{"compound": "cubic intermetallic NbAgNi4", "space_group": "F-43m", "method": "r²SCAN", "ΔHf [eV per atom]": -0.12}
{"compound": "rhombohedral intermetallic La4MgIn2", "space_group": "R-3m", "method": "r²SCAN", "ΔHf [eV per atom]": -0.38}
{"compound": "HfTaGaC", "space_group": "P-3m1", "method": "RPA@r2SCAN", "ΔHf [eV per atom]": -0.70}
{"compound": "orthorhombic As2 Ge1 Ni5", "space_group": "Immm", "method": "r²SCAN", "ΔHf [eV per atom]": -0.23}
{"compound": "rhombohedral Cu2Te3 (copper telluride)", "space_group": "R-3m", "method": "r2SCAN+rVV10", "ΔHf [eV per atom]": 0.01}
{"compound": "cubic intermetallic MgNbRhZn", "space_group": "F-43m", "method": "r²SCAN", "ΔHf [eV per atom]": -0.28}
{"compound": "monoclinic intermetallic Pd2Cu2Au3", "space_group": "C2/m", "method": "r²SCAN", "ΔHf [eV per atom]": -0.10}
{"compound": "trigonal intermetallic CoAg2Cu3Sn6", "space_group": "P3m1", "method": "HSE", "remark": "doubtful: it includes the strain energy of another functional's geometry", "ΔHf [eV per atom]": 0.07}
{"compound": "orthorhombic Ho3TlS (holmium thallium sulfide)", "space_group": "Pnma", "method": "r2SCAN+rVV10", "ΔHf [eV per atom]": -1.18}
{"compound": "rhombohedral Hg4ZnTe5 (mercury zinc telluride)", "space_group": "R-3m", "method": "r2SCAN+rVV10", "remark": "doubtful: it includes the strain energy of another functional's geometry", "ΔHf [eV per atom]": -0.08}
{"compound": "monoclinic intermetallic Ni6CuZn2", "space_group": "C2/m", "method": "r²SCAN", "ΔHf [eV per atom]": -0.09}
{"compound": "trigonal Ta3TiW2C3 (tantalum titanium tungsten carbide)", "space_group": "P3m1", "method": "SCAN", "remark": "doubtful: it includes the strain energy of another functional's geometry", "ΔHf [eV per atom]": -0.45}
{"compound": "tetragonal InAlS2 (indium aluminum sulfide)", "space_group": "I4/mcm", "method": "RPA@r2SCAN", "ΔHf [eV per atom]": -1.11}
{"compound": "Na2PtF6", "space_group": "Fm-3m", "method": "HSE", "ΔHf [eV per atom]": -2.09}
{"compound": "T2-phase Ta5GeB2", "method": "r²SCAN", "ΔHf [eV per atom]": -0.66}
{"compound": "triclinic Fr2 P1 Se5", "space_group": "P-1", "method": "r2SCAN+rVV10", "ΔHf [eV per atom]": -0.75}
{"compound": "orthorhombic Cu2 Lu2 Pb1 Se6 Sr1", "space_group": "Amm2", "method": "MS-PBEl", "remark": "doubtful: it includes the strain energy of another functional's geometry", "ΔHf [eV per atom]": -1.23}
{"compound": "hexagonal IrGe (iridium germanide)", "space_group": "P63/mmc", "method": "PET-MAD-S 1.6 (machine-learned potential)", "ΔHf [eV per atom]": -0.30, "experiment": "IrGe (Pnma): formation enthalpy -66.2 kJ/mol (by direct synthesis calorimetry)"}
{"compound": "orthorhombic intermetallic TiV5Mo6", "space_group": "Immm", "method": "r²SCAN", "ΔHf [eV per atom]": -0.10}
{"compound": "monoclinic Ca2HfTiSb4 (calcium hafnium titanium antimonide)", "space_group": "P2/m", "method": "r²SCAN", "ΔHf [eV per atom]": -0.85}
{"compound": "orthorhombic intermetallic NbTa3Ru2", "space_group": "Amm2", "method": "SevenNet-l3i5 (machine-learned potential)", "ΔHf [eV per atom]": -0.25}
{"compound": "rhombohedral ZnBe2N2 (zinc beryllium nitride)", "space_group": "R-3m", "method": "r2SCANh", "ΔHf [eV per atom]": -0.71}
{"compound": "trigonal intermetallic TaPt6Cu2", "space_group": "P-31m", "method": "r²SCAN", "ΔHf [eV per atom]": -0.31}
{"compound": "monoclinic Cu2HgO3 (copper mercury oxide)", "space_group": "C2/m", "method": "MACE-MPA-0 (machine-learned potential)", "ΔHf [eV per atom]": -0.44}
{"compound": "LaAlTeSe", "space_group": "Pm", "system": "1 + 1 superlattice", "method": "r²SCAN", "ΔHf [eV per atom]": -1.35}
{"compound": "monoclinic Bi1 Ge1 Rb1 S4", "space_group": "P21/c", "method": "r2SCAN+rVV10", "ΔHf [eV per atom]": -0.77}
{"compound": "tetragonal Ge1 Li2 Si1 Sr2", "space_group": "P4mm", "method": "LDA", "ΔHf [eV per atom]": -0.46}
{"compound": "tetragonal Nb5Ge3 (niobium germanide)", "space_group": "I4/mcm", "method": "MACE-MPA-0 (a learned potential that was trained on PBE), at its own relaxed structure and not DFT's", "ΔHf [eV per atom]": -0.50}
{"compound": "monoclinic Li4CrO5 (lithium chromium oxide)", "space_group": "C2/c", "method": "r²SCAN", "ΔHf [eV per atom]": -2.07}
{"compound": "trigonal S5 Se1 Ti3", "space_group": "P3m1", "method": "LDA", "remark": "doubtful: it includes the strain energy of another functional's geometry", "ΔHf [eV per atom]": -1.25}
{"compound": "cyclodecasulfur (sulfur)", "space_group": "C2/c", "method": "HSE06+D3", "ΔHf [eV per atom]": 0.03, "experiment": "S (monoclinic, P21/c): formation enthalpy 0.29 kJ/mol (298 K)"}
{"compound": "hexagonal intermetallic Y5ScAl3", "space_group": "P-62m", "method": "r²SCAN", "ΔHf [eV per atom]": -0.32}